Simulation summary

Crystal; Space group; System; measured; Method; Remark; Result
Ti₆O; P3̄1m; -; -; PBEsol+DMFT; -; linear specific heat coefficient γ 13.580 mJ/(mol K²)
Mn₂CoGe; Imm2; -; -; DFT (r2SCAN); -; "Cv(50 K) 21.6 J/(mol K); Cv(100 K) 59.2 J/(mol K); Cv(200 K) 86.4 J/(mol K); Cv(298 K) 93.2 J/(mol K); Cv(600 K) 98.0 J/(mol K); Cv(1000 K) 99.2 J/(mol K)"
DyAuAl; Pnma; -; -; DFT (r2SCAN); 4f levels left out; "energy above the hull (EAH) 0.0 meV atom⁻¹; D(EF) 0.50 per eV per atom; γ_bare 3.51 mJ/(mol K²); ρ_calc 10.4 g/cm³; ΔEf with SOC -0.893 eV/atom"
NbNi₅Pt₆; Cmmm; -; -; DFT (r2SCAN); -; "energy above the hull (EAH) 13 meV atom⁻¹; E_coh 5.62 eV/atom; D(EF) 0.80 per eV per atom; γ_bare 22.8 mJ/(mol K²); ρ_calc 15.83 g/cm³; ΔEf with SOC -0.292 eV/atom"
MgCo₆As₂P₂; Amm2; -; -; DFT (r2SCAN); -; "energy above the hull (EAH) 88 meV atom⁻¹; E_coh 4.20 eV/atom; D(EF) 0.43 per eV per atom; γ_bare 11.1 mJ/(mol K²); ρ_calc 7.43 g/cm³"
YCoAl₂; Cmcm; -; -; DFT (r2SCAN); -; "Cv(50 K) 18.4 J/(mol K); Cv(100 K) 51.2 J/(mol K); Cv(200 K) 81.2 J/(mol K); Cv(298 K) 90.8 J/(mol K); Cv(600 K) 97.2 J/(mol K); Cv(1000 K) 98.8 J/(mol K)"
ordered Hf₂Ga₀.₅Al₀.₅C; P6̄m2; -; -; DFT (r2SCAN); -; "energy above the hull (EAH) 27 meV atom⁻¹; E_coh 6.70 eV/atom; D(EF) 0.27 per eV per atom; γ_bare 2.56 mJ/(mol K²); ρ_calc 10.58 g/cm³; ΔEf with SOC -0.810 eV/atom"
vanadium(IV) sulfate (V(SO4)2); C2/m; -; -; r²SCAN+U+rVV10; -; "Cv(50 K) 33 J/(mol K); Cv(100 K) 70 J/(mol K); Cv(200 K) 131 J/(mol K); Cv(298 K) 173 J/(mol K); Cv(600 K) 233 J/(mol K); Cv(1000 K) 257 J/(mol K)"
TaCo₂Ga; Fm3̄m; (110) facet, t_film = 4.2 Å; -; PBEsol+DMFT; -; linear specific heat coefficient γ 11.372 mJ/(mol K²)
γ-MoC; P-6m2; +5.4% shear strain between [0001] and [11-20]; unstrained MoC (phase not stated): Sommerfeld coefficient 4.4 mJ/(mol K²) (nearly stoichiometric, composition closest to 1:1); PBEsol+DMFT; -; linear specific heat coefficient γ 1.090 mJ/(mol K²)
Ag₄Zn₂Ga₅; C2/m; -; -; DFT (r2SCAN); -; "energy above the hull (EAH) 69 meV atom⁻¹; E_coh 2.56 eV/atom; D(EF) 0.28 per eV per atom; γ_bare 7.3 mJ/(mol K²); ρ_calc 8.25 g/cm³"
Ca4PdZn3; Pmm2; -; -; DFT (r2SCAN); -; "energy above the hull (EAH) 6 meV atom⁻¹; E_coh 2.49 eV/atom; D(EF) 0.66 per eV per atom; γ_bare 12.48 mJ/(mol K²); ρ_calc 3.78 g/cm³"
TaIr₄Al₅; P4/mmm; -; -; DFT (r2SCAN); -; "energy above the hull (EAH) 31 meV atom⁻¹; E_coh 6.33 eV/atom; D(EF) 0.17 per eV per atom; γ_bare 4.0 mJ/(mol K²); ρ_calc 12.83 g/cm³; ΔEf with SOC -0.867 eV/atom"
LuNiGe₃; Cmmm; -; -; DFT (r2SCAN); -; "energy above the hull (EAH) 6 meV atom⁻¹; E_coh 4.65 eV/atom; D(EF) 0.25 per eV per atom; γ_bare 2.90 mJ/(mol K²); ρ_calc 8.66 g/cm³"
Co2As2O7; Cm; -; -; r²SCAN+U; -; "Cv(50 K) 37 J/(mol K); Cv(100 K) 92 J/(mol K); Cv(200 K) 164 J/(mol K); Cv(298 K) 202 J/(mol K); Cv(600 K) 250 J/(mol K); Cv(1000 K) 264 J/(mol K)"
beryllium diphosphide (BeP2); P2₁/c; -; -; DFT (r2SCAN); -; "vibrational entropy S_vib at T = 50 K 1.2 J/(mol K); vibrational entropy S_vib at T = 100 K 8.1 J/(mol K); vibrational entropy S_vib at T = 200 K 27.3 J/(mol K); vibrational entropy S_vib at T = 298 K 46.5 J/(mol K); vibrational entropy S_vib at T = 600 K 90.3 J/(mol K); vibrational entropy S_vib at T = 1000 K 126.6 J/(mol K)"
Y2Ni4RhGe3; P-4m2; -; -; DFT (r2SCAN); -; "energy above the hull (EAH) 70 meV atom⁻¹; E_coh 5.02 eV/atom; D(EF) 0.79 per eV per atom; γ_bare 18.7 mJ/(mol K²); ρ_calc 7.75 g/cm³"
Cr₃Fe₂Ir₄; Immm; -; -; PBEsol+DMFT; not the ground state; linear specific heat coefficient γ 98.28 mJ/(mol K²)
TaMn₂; P6₃/mmc; -; formation enthalpy -43 kJ/mol, or -0.15 eV per atom (by direct synthesis calorimetry); DFT (r2SCAN); -; "energy above the hull (EAH) 0.0 meV atom⁻¹; E_coh 4.90 eV/atom; D(EF) 0.78 per eV per atom; γ_bare 5.52 mJ/(mol K²); ρ_calc 11.3 g/cm³; ΔEf with SOC -0.101 eV/atom"
LiSc₄Ge₄; Pnma; -; -; r²SCAN, harmonic; -; "DFT (r2SCAN) vibrational entropy at T = 298 K 267.3 J/(mol K); highest q = 0 phonon frequency from the analytic part of the r2SCAN dynamical matrix 432 cm⁻¹; frequency of the leading phonon instability in r²SCAN (negative, 0 if no mode is unstable) 0 cm⁻¹; min. optical phonon freq. at Γ (DFT-r2SCAN, neg. if imag.) 74 cm⁻¹; mean phonon wavenumber at the r²SCAN level 195 cm⁻¹; r2SCAN zero-point vibrational energy 36.2 meV atom⁻¹"
K₃Sr₂PdO₆; C2/m; -; -; DFT (r2SCAN); -; "energy above the hull (EAH) 66 meV atom⁻¹; E_coh 3.97 eV/atom; D(EF) 0.63 per eV per atom; γ_bare 17.9 mJ/(mol K²); ρ_calc 4.25 g/cm³"
AuSb₂ IMC; -; -; -; DFT (r2SCAN); -; "relative volume change upon formation from the pure elements -5.36 %; enthalpy of formation -17.31 kJ/mol; E_hull (compound itself excluded from the hull) -17.4 kJ/mol"
TiCoIn; P6̄2m; -; -; DFT (r2SCAN); -; "energy above the hull (EAH) 161 meV atom⁻¹; E_coh 4.09 eV/atom; D(EF) 0.60 per eV per atom; γ_bare 4.23 mJ/(mol K²); ρ_calc 7.79 g/cm³"
Cr3PdN; P-4m2; -; -; DFT (r2SCAN); -; "energy above the hull (EAH) 24 meV atom⁻¹; E_coh 4.25 eV/atom; D(EF) 0.58 per eV per atom; γ_bare 6.85 mJ/(mol K²); ρ_calc 7.31 g/cm³"
SrCdOS; P6₃mc; -; -; DFT (r2SCAN); -; "vibrational entropy S_vib at T = 50 K 16.8 J/(mol K); vibrational entropy S_vib at T = 100 K 45.6 J/(mol K); vibrational entropy S_vib at T = 200 K 93.6 J/(mol K); vibrational entropy S_vib at T = 298 K 128.0 J/(mol K); vibrational entropy S_vib at T = 600 K 194.0 J/(mol K); vibrational entropy S_vib at T = 1000 K 244.4 J/(mol K)"
TiAgAl₂; P6̄m2; -; -; PET-OMAD-S (machine-learned potential); -; "lowest zone-centre optic mode frequency (negative when imaginary) 106.6 cm⁻¹; coefficient of linear expansion at 300 K averaged over the three principal axes 23.50 ×10⁻⁶ K⁻¹; α⊥c(300 K) -7.219 ×10⁻⁶ K⁻¹; c-axis coefficient of thermal expansion (CTE) at 300 K 84.93 ×10⁻⁶ K⁻¹; Grüneisen constant γ at 300 K 2.630; constant-pressure heat capacity (Cp) at 300 K 97.32 J/(mol K)"
La2Au5Al5; Pmmm; -; -; DFT (r2SCAN); -; "energy above the hull (EAH) 57 meV atom⁻¹; E_coh 4.29 eV/atom; D(EF) 0.32 per eV per atom; γ_bare 9.0 mJ/(mol K²); ρ_calc 9.77 g/cm³; ΔEf with SOC -0.736 eV/atom"
Ni₂Be; Pnma; -; -; r²SCAN, harmonic; -; "ratio of the frequencies just above and just below the lowest phonon gap in r2SCAN (1 for a gapless spectrum) 1.18; r2SCAN zero-point vibrational energy 54.2 meV atom⁻¹; DFT (r2SCAN) vibrational entropy at T = 298 K 65.4 J/(mol K); harmonic vibrational heat capacity per unit volume at 298 K calculated with r2SCAN 3.7 MJ/(m³·K)"
Ti₃MoAl₂; Cmmm; -; -; PBEsol+DMFT; -; linear specific heat coefficient γ 6.468 mJ/(mol K²)
LaMg5Ga2; Immm; -; -; DFT (r2SCAN); -; "energy above the hull (EAH) 29 meV atom⁻¹; E_coh 2.57 eV/atom; D(EF) 0.36 per eV per atom; γ_bare 6.72 mJ/(mol K²); ρ_calc 3.60 g/cm³"
C₈H₈Cl₂N₄Zn; Ccce; -; -; r²SCAN+rVV10; -; "vibrational entropy S_vib at T = 50 K 32 J/(mol K); vibrational entropy S_vib at T = 100 K 97 J/(mol K); vibrational entropy S_vib at T = 200 K 202 J/(mol K); vibrational entropy S_vib at T = 298 K 288 J/(mol K); vibrational entropy S_vib at T = 600 K 501 J/(mol K); vibrational entropy S_vib at T = 1000 K 718 J/(mol K)"
Ga₅P₃Te₂S; Pmm2; -; -; DFT (r2SCAN); -; "Cv(50 K) 74 J/(mol K); Cv(100 K) 150 J/(mol K); Cv(200 K) 223 J/(mol K); Cv(298 K) 249 J/(mol K); Cv(600 K) 267 J/(mol K); Cv(1000 K) 272 J/(mol K)"